{"compound": "CuK2Sb", "space_group": "#63", "method": "r2SCAN+rVV10", "volume [Å³/atom]": 32}
{"compound": "AgS2Sb", "space_group": "#36", "method": "r2SCAN+rVV10", "volume [Å³/atom]": 23, "expt.": "AgS2Sb (C2/c): volume = 23.17 Å³/atom (diffraction)"}
{"compound": "ordered PtBr0.5Cl1.5", "space_group": "#4", "method": "r2SCAN+rVV10", "volume [Å³/atom]": 24}
{"compound": "CaCu2S2", "space_group": "P42/m", "method": "DFT-r2SCAN", "volume [Å³/atom]": 20}
{"compound": "AuCuPd4Sn2", "space_group": "#38", "method": "DFT-PBEsol", "volume [Å³/atom]": 16}
{"compound": "CuLaOP", "space_group": "#129", "method": "DFT-r2SCAN", "volume [Å³/atom]": 17}
{"compound": "SeZn", "system": "under 2 GPa pressure", "method": "DFT-PBEsol", "volume [Å³/atom]": 22, "expt.": "SeZn (F-43m) at ambient pressure: volume = 22.76 Å³/atom (diffraction)"}
{"compound": "NaAlC", "space_group": "P4/nmm", "method": "DFT-r2SCAN", "volume [Å³/atom]": 13}
{"compound": "Ta2MnFe3", "space_group": "P63/mmc", "method": "DFT-r2SCAN", "volume [Å³/atom]": 14}
{"compound": "Cs5LiS3", "space_group": "P-62m", "system": "at 2 GPa", "method": "PET-OMAD-S (machine-learned potential)", "volume [Å³/atom]": 33}
{"compound": "Cr2CsF6", "space_group": "#5", "method": "r2SCAN+U", "volume [Å³/atom]": 18}
{"compound": "zinc-blende ZnS", "space_group": "F-43m", "system": "at 9 GPa", "method": "PBEsol+D3", "volume [Å³/atom]": 18, "expt.": "ZnS (F-43m) at ambient pressure: volume = 19.78 Å³/atom (diffraction)"}
{"compound": "GeZr", "space_group": "#225", "method": "DFT-PBE", "volume [Å³/atom]": 21}
{"compound": "Ru2Si2Y", "space_group": "#139", "method": "DFT (LDA)", "volume [Å³/atom]": 16}
{"compound": "AlNaS2", "space_group": "#186", "method": "r2SCAN+rVV10", "volume [Å³/atom]": 21}
{"compound": "rock-salt ScSe", "space_group": "Fm-3m", "method": "MACE-MPA-0 (machine-learned potential)", "volume [Å³/atom]": 20, "expt.": "volume = 20.09 Å³/atom (diffraction)"}
{"compound": "O6UW", "space_group": "#148", "method": "HSE06+D3", "volume [Å³/atom]": 14}
{"compound": "CuO2", "space_group": "#227", "system": "(001) in-plane biaxial strain of -2%", "method": "SevenNet-l3i5 (machine-learned potential)", "volume [Å³/atom]": 12, "expt.": "unstrained CuO2 (Fmmm): volume = 18.93 Å³/atom (diffraction)"}
{"compound": "Li2O6PV", "space_group": "#33", "method": "r2SCAN+U", "volume [Å³/atom]": 10}
{"compound": "rock-salt PbTe", "method": "DFT-PBEsol", "volume [Å³/atom]": 33, "expt.": "volume = 33.90 Å³/atom (diffraction)"}
{"compound": "Be2Br2I4Zn", "space_group": "#118", "method": "r2SCAN+rVV10", "volume [Å³/atom]": 32}
{"compound": "CuSe", "space_group": "#129", "method": "DFT-r2SCAN", "volume [Å³/atom]": 20, "expt.": "CuSe (P63/mmc): volume = 19.31 Å³/atom (diffraction)"}
{"compound": "Po6SrTe2", "space_group": "#129", "method": "DFT-PBEsol", "volume [Å³/atom]": 36}
{"compound": "Cu3TaTe4", "space_group": "#215", "method": "r2SCAN+rVV10", "volume [Å³/atom]": 26}
{"compound": "CI5Y4", "space_group": "#12", "method": "r2SCAN+rVV10", "volume [Å³/atom]": 31}
{"compound": "AlIn2N3", "space_group": "#164", "method": "DFT-PBE", "volume [Å³/atom]": 11}
{"compound": "BeF3Li", "space_group": "#69", "method": "r2SCAN+rVV10", "volume [Å³/atom]": 13}
{"compound": "Ru3TaTi2", "space_group": "#123", "method": "DFT-PBEsol", "volume [Å³/atom]": 15}
{"compound": "chalcopyrite ZnSnN2", "space_group": "I-42d", "method": "DFT-r2SCAN", "volume [Å³/atom]": 13}
{"compound": "Zr2Si", "space_group": "I4/mmm", "method": "DFT-r2SCAN", "volume [Å³/atom]": 20, "expt.": "Zr2Si (I4/mcm): volume = 19.29 Å³/atom (diffraction)"}
{"compound": "Sr2PdTiO6", "space_group": "P-62c", "method": "DFT-r2SCAN", "volume [Å³/atom]": 12}
{"compound": "ZrTiCu2", "space_group": "P4mm", "method": "DFT-r2SCAN", "volume [Å³/atom]": 16}